Computed values

| Crystal | Space group | System | Method | Volume [Å³/atom] | lab value |
|---|---|---|---|---|---|
| tetragonal MoPtNi$_2$ | I4/mmm, No. 139 | - | rev-vdW-DF2 | 13.0 | - |
| hexagonal TaZn$_5$ | P$\bar{6}$2m, No. 189 | - | N12 | 14.7 | - |
| monoclinic Sn$_4$N$_5$ | C2/m, No. 12 | - | SevenNet-l3i5 (machine-learned potential) | 13.9 | - |
| rhombohedral LuZnPO | R$\bar{3}$m, No. 166 | +1.2% uniaxial strain parallel to [0001] | r2SCAN | 15.9 | - |
| Ga4PAs2Sb | Pmm2 | - | GFN1-xTB (tight binding) | 24.7 | - |
| monoclinic PdPtZn$_{10}$ | C2/m, No. 12 | - | HISS | 14.2 | - |
| AuPd2CuSn2 | P3m1 | - | PET-OMat-S (machine-learned potential) | 17.6 | - |
| Ba8Ta16O31 | I4/mmm | - | r2SCAN | 13.7 | - |
| Sr2Pt7 | R-3m | - | r2SCAN | 19.1 | - |
| wolframite-type scandium niobate | - | -2% uniaxial strain parallel to [001] | HSE06 | 11.5 | - |
| Ca2Pd3 | Immm | - | r²SCAN+rVV10 | 20.6 | - |
| rhombohedral Cd$_2$Hg$_2$ZnSe$_5$ | R3m, No. 160 | - | PET-OMat-S (machine-learned potential) | 29.0 | - |
| monoclinic W$_5$Ru$_3$ | Pm, No. 6 | - | PBEsol | 15.0 | - |
| YPaGe2O8 | I-4m2 | - | r2SCAN | 13.2 | - |
| trigonal ordered ZnS$_{0.5}$Te$_{0.5}$ | P3m1, No. 156 | under biaxial strain of +1.2% in the (11$\bar{2}$0) plane | PBEsol | 23.8 | - |
| monoclinic Mn$_6$CoIr$_2$ | C2/m, No. 12 | - | r2SCAN | 13.5 | - |
| orthorhombic HfPb$_2$GeO$_8$ | Cmm2, No. 35 | - | vdW-DF2 | 14.0 | - |
| monoclinic thallium(I) telluride (Tl$_2$Te) | C2/c, No. 15 | - | MACE-MPA-0 (a learned potential that was trained on PBE), at its own relaxed structure and not DFT's | 36.5 | volume = 32.68 Å³/atom (293 K, diffraction) |
| monoclinic Cd$_2$Hg$_3$S$_2$Te$_3$ | Cm, No. 8 | - | SG4 | 30.5 | - |
| FeCo5Si2 | P4/mmm | - | r2SCAN | 10.7 | - |
| monoclinic Ag$_3$P$_{11}$ | Cm, No. 8 | - | PET-OMat-S (machine-learned potential) | 20.8 | volume = 20.31 Å³/atom (diffraction) |
| orthorhombic Y$_6$FeAs$_2$ | Pmc2$_1$, No. 26 | - | r2SCAN | 25.2 | - |
| orthorhombic Y$_6$RhZn$_5$ | Cmmm, No. 65 | - | r2SCAN | 22.1 | - |
| trigonal Pt$_3$Au$_2$Cu | P$\bar{3}$m1, No. 164 | - | OFR2 | 15.2 | - |